Calculated properties

Formula; Space group; Case; Theory; Remark; Result; expt.
Pm-3n Nb3Pt(100) on Pnma Ba3GeO(010); -; -; r2SCAN+rVV10; -; "shortest distance across 2.01 Å; interface dipole 2.39 eV"; -
α-WB; I41/amd; -; BLYP; -; bulk modulus 312 GPa; bulk modulus 381 GPa (powder, radial X-ray diffraction in a diamond anvil cell to 36 GPa)
Sr2Sc3InO8; No. 8; (100)-plane biaxial strain: +2.25%; B3LYP; -; calculated band gap 5.05 eV; -
MgVO2; No. 227; -; r2SCAN+U; -; "rms displacement along one axis at 0 K (Mg) 0.047 Å; rms displacement along one axis at 0 K (V) 0.037 Å; rms displacement along one axis at 0 K (O) 0.051 Å"; -
I41/amd Mo2N(001) on P4/mmm CoPt(001); -; -; r2SCAN+rVV10; -; "work of separation 3.59 J/m²; shortest distance across 2.22 Å; contact potential -0.764 eV"; -
2D heterostructure Mo0.75W0.25Te2/gallium(II) sulfide; -; -; r2SCAN+rVV10; -; "binding energy 14.45 meV/Å²; spacing 3.726 Å; interface dipole 0.041 eV"; -
BaTi5O11; No. 14; substitutional F impurity at the O site (FO), 4e site at (0.21, 0.57, 0.67), most favorable growth conditions for the defect; r2SCAN with HSE06 band edges; further charges may be stable; "formation energy with Fermi level at valence band top (charge +1) -3.27 eV; formation energy with Fermi level at valence band top (charge 0) 0.41 eV"; -
Ba5Hf4S13; No. 139; -; r2SCAN with spin–orbit coupling; The undoped crystal's own electrons and holes change the coefficient by 10 μV/K or more up to 10¹⁹ per cm³ at 900 K, and the second set's often at heavier doping and lower temperature too. Those values hang on the gap, and on giving electrons and holes the same relaxation time. r2SCAN usually makes a gap too narrow. HSE06 gives these bands a gap of 1.37 eV; "undoped Seebeck coefficient with scattering by density of states (600 K) -788 μV/K; undoped Seebeck coefficient with scattering by density of states (900 K) -526 μV/K"; -
Hg3SeS2; No. 9; -; r2SCAN with spin–orbit coupling; The undoped crystal's own electrons and holes change the coefficient by 10 μV/K or more up to 10¹⁹ per cm³ at 300 K, up to 10²⁰ at 600 K and up to 10²⁰ at 900 K, and the second set's often at heavier doping and lower temperature too. Those values, of which some even have their sign reversed, hang on the overlap, and on giving electrons and holes the same relaxation time. r2SCAN can close a real gap; "undoped conductivity over relaxation time (best conducting, 300 K) 0.95 ×10¹⁸ per Ω m s; undoped conductivity over relaxation time (best conducting, 600 K) 2.3 ×10¹⁸ per Ω m s; undoped conductivity over relaxation time (best conducting, 900 K) 4.1 ×10¹⁸ per Ω m s; undoped conductivity over relaxation time (second, 300 K) 0.90 ×10¹⁸ per Ω m s; undoped conductivity over relaxation time (second, 600 K) 2.3 ×10¹⁸ per Ω m s; undoped conductivity over relaxation time (second, 900 K) 4.0 ×10¹⁸ per Ω m s"; -
NbWCN; No. 6; (001)-plane biaxial strain: -1%; r2SCAN meta-GGA; -; "density of states within about 0.2 eV of the Fermi level 0.279 states/eV per atom; energy relative to the unstrained cell 2.806 meV/atom; mean in-plane stress, positive in tension -3.427 GPa"; -
NiCu2; No. 62; -; r2SCAN meta-GGA; -; "mean Bader charge (Ni) -0.06 e; mean Bader charge (Cu) 0.03 e"; -
Zr5Si3 (0001)/rhombohedral alumina (0001) stack; -; -; r2SCAN+rVV10 with HSE06 band edges; this method failed a lab check: a barrier's change between two metals on one substrate; "electron barrier 3.63 eV; hole barrier 4.57 eV"; -